Computed values

SCAN predicts that β-cristobalite SiO2 (I-42d) (remark: doubtful: it includes the strain energy of another functional's geometry) has an energy relative to the rutile structure of -108.3 meV/atom. DFT (PBEsol) predicts that Pd2B (I41/amd, no. 141) has an energy of formation of -0.14 eV/atom. r2SCAN meta-GGA predicts that TlIO3 (R3m, no. 160) has an energy of formation of -0.56 eV/atom. Experiment gives TlIO3 (R3m) a formation enthalpy of -267.4 kJ/mol (298.15 K, evaluated thermochemical data). DFT (PBEsol) gives A15 Mo3Si a bulk modulus of 269 GPa. rVV10 predicts that a sheet of HfTiSe4 (C2/m) (1 layer) has a cleavage energy of 0.41 J/m2. r2SCAN meta-GGA predicts that SrCaZr2O6 (P42mc) has an energy above competing phases of 5 meV/atom. r2SCAN meta-GGA predicts that Pd5Ag3Sn2 (I4/m, no. 87) has a density of 10.93 g/cm³, an energy above competing phases of 20 meV/atom, a cohesive energy of 3.90 eV/atom and a states at Fermi level of 0.39 per eV per atom. DFT (PBE) predicts that D011 NiAl3 has a volume of 14.7 Å³/atom.